Computed values

[HSE] monoclinic BaINSr [P2/m]: calculated lowest direct bandgap = 2.09 eV
[HSE] InNbO3 [R3m]: calculated lowest direct bandgap = 1.52 eV
[HSE] orthorhombic O5Ta2 [Pmmn]: calculated lowest direct bandgap = 4.52 eV; vs measured: O5Ta2 (Amm2): band gap 4.0 eV (powder, diffuse reflectance)
[HSE] LaB2N3 [P63/mcm]: calculated lowest direct bandgap = 2.58 eV
[HSE] LiHC2O4·H2O [P1]: calculated lowest direct bandgap = 5.22 eV
[HSEsol] tetragonal ordered AlSb0.5As0.5 [P-4m2]: calculated lowest direct bandgap = 1.28 eV, density = 4.08 g cm⁻³, energy above the convex hull of competing phases = 35 meV/atom
[HSE] rhombohedral K3O3Sb [R3m]: calculated lowest direct bandgap = 3.31 eV
[HSE] monoclinic Hf3Se6Te [P21/m]: calculated lowest direct bandgap = 0.91 eV
[HSE] Ge3As2Te6 [R-3m]: calculated lowest direct bandgap = 0.51 eV
[HSE] tetragonal Al2CaS4 [I-4]: calculated lowest direct bandgap = 5.11 eV; vs measured: Al2CaS4 (Fddd): band gap 4.83 eV (single crystal, 13 K, optical absorption)
[HSE06+D3] FeOCl-type BrNTi: calculated lowest direct bandgap = 1.59 eV, density = 4.49 g cm⁻³
[HSE] monoclinic LaP3Si [P21]: calculated lowest direct bandgap = 1.14 eV
[HSE] triclinic BaGe2Se6Zn [P1]: calculated lowest direct bandgap = 2.68 eV
[r²SCAN+rVV10] hexagonal BrCsO6Sb4 [P6/mmm]: calculated lowest direct bandgap = 3.35 eV
[HSE] monoclinic NaO2Tb [C2] (remark: 4f levels left out): calculated lowest direct bandgap = 5.64 eV
[r²SCAN+rVV10] orthorhombic HNaO [Pbcm]: calculated lowest direct bandgap = 4.34 eV
[HSE] monoclinic ClOSb [C2/m]: calculated lowest direct bandgap = 3.63 eV
[HSE] CsPaSe3 [Pnma]: calculated lowest direct bandgap = 2.39 eV
[HSE] monoclinic S4SiSr2 [P21]: calculated lowest direct bandgap = 4.14 eV; vs measured: S4SiSr2 (P21/m): optical gap 4.35 eV (roughly, the onset of absorption, at an unstated temperature, by diffuse reflectance, on a powder)
[r²SCAN] Sr4MnTe5 [R-3m]: calculated lowest direct bandgap = 1.98 eV
[GGA-PBE] cubic F6LiNaSi [F-43m]: calculated lowest direct bandgap = 7.31 eV
[HSE] hexagonal BBe3N3 [P63]: calculated lowest direct bandgap = 5.28 eV
[GGA-PBE] monoclinic S4Tl4Zr [Cc]: calculated lowest direct bandgap = 2.60 eV
[HSE] Tl2Si2O7 [C2/m]: calculated lowest direct bandgap = 3.29 eV, density = 6.83 g cm⁻³, energy above the convex hull of competing phases = 17 meV/atom